First-principles data

Crystal; Space group; Case; Method; Remark; Result; experiment
VMoP2; No. 164; -; r2SCAN; -; "R at λ = 450 nm 47 %; R at λ = 550 nm 53 %; R at λ = 633 nm 55 %; R at λ = 650 nm 55 %"; -
K3PrTm2Te6; No. 12; -; r²SCAN+rVV10; -; "minimum thulium–tellurium bond distance d_min 3.06 Å; minimum praseodymium–tellurium bond distance d_min 3.18 Å; minimum potassium–tellurium bond distance d_min 3.42 Å"; -
a-ZrO2; -; La_Zr center; HSE06; "this method missed its lab check; a learned potential made the glass"; 1σ site-to-site variation in the vertical trap level above EV, charge state change 0 to -1 0.19 eV; -
ordered Ba0.05Sr0.75Ca0.2; No. 123; -; r2SCAN; -; density ρ 2.45 g/cc; -
SnTe(100) [Fm-3m] grown on ScAlN2(010) [Pmc21] [wurtzite (10-10)]; -; -; r²SCAN+rVV10 with HSE06 band edges; -; "valence-band edge of the film above that of the substrate 2.24 eV; conduction-band edge of the film above that of the substrate -1.71 eV"; -
Hg3S2Te; R3m; -; PBEsol; -; "VRH shear modulus G 13.30 GPa; Young's modulus E in the Hill approximation 36.72 GPa; elastic constant C11 69.60 GPa; elastic constant C12 43.46 GPa; elastic constant C13 37.42 GPa; elastic constant C33 84.62 GPa"; -
CaLaRh2; No. 123; -; LDA; doubtful; "density of states N(E) averaged over approximately EF ± 0.2 eV 0.536 states/eV per atom; ⟨vF⟩ 4.236 10⁵ m/s"; -
B-tantala; -; H_O center, 8f site at (0.11, 0.45, 0.97); DD-RSH-CAM; further charges may be stable; "E_ZPL (hole capture, initial charge 0) 4.87 eV; dFC (hole capture, initial charge state 0) 0.90 eV; ⟨ħω⟩ (h⁺ capture, initial q = 0) 96 meV; lower bound to the Huang-Rhys S factor for hole capture at a centre in charge state 0 9.3; ΔEb (classical, nonradiative hole capture, q = 0) 4.38 eV; photoluminescence peak energy for radiative recombination of a valence-band hole with the defect in charge state 0 3.97 eV"; -
Pt3SnBi5; P2/m; -; r²SCAN+rVV10; -; "average volume of platinum atoms by Bader partitioning 24.4 Å³; average volume of tin atoms by Bader partitioning 23.1 Å³; average volume of bismuth atoms by Bader partitioning 27.2 Å³"; -
stannite copper zinc tin sulfide; -; -; r2SCAN; -; calculated bandgap 0.33 eV; -
Mg2HfZrN4; No. 10; biaxially strained by -2% in the (001) plane; r2SCAN; -; calculated bandgap 1.32 eV; -
KZrF5; Immm; -1% biaxial strain in the (001) plane; PET-MAD-S 1.6 (machine-learned potential); -; atomic volume 19.7 Å3/atom; unstrained KZrF5 (P-1): volume = 13.64 Å³/atom (293 K, diffraction)
Ba2BiInSe5; No. 36; -; HSE06 + spin-orbit coupling; -; thermoelectric power of the undoped crystal at 900 K with density-of-states scattering -380 μV K⁻¹; -
BFN (Ba2FeNbO6); No. 194; temperature: 600 K; r²SCAN+U; -; "upper cut-off frequency enclosing 50% of the integrated spectral thermal conductivity κ(ω) 58 cm-1; upper cut-off frequency enclosing 90% of the integrated spectral thermal conductivity κ(ω) 220 cm-1"; -
barium acetylide (BaC2); No. 15; p-type transport; HSE06 + spin-orbit coupling; -; "Seebeck coefficient α for a doping density of 1e+18/cm³ at 300 K 771 μV K⁻¹; Seebeck coefficient α for a doping density of 1e+19/cm³ at 300 K 573 μV K⁻¹; Seebeck coefficient α for a doping density of 1e+20/cm³ at 300 K 375 μV K⁻¹; Seebeck coefficient α for a doping density of 1e+21/cm³ at 300 K 182 μV K⁻¹"; -
BaSi2O2N2; Cmc21; -; r2SCAN; -; "Raman shift Δν̃ of the most intense peak 415 cm-1; area percentage of the strongest Raman peak 18; differential Raman cross section per unit volume of the strongest line 24 ×10⁻⁹ per cm per sr; total Raman scattering efficiency 130 ×10⁻⁹ per cm per sr; mean ε∞ 3.59"; -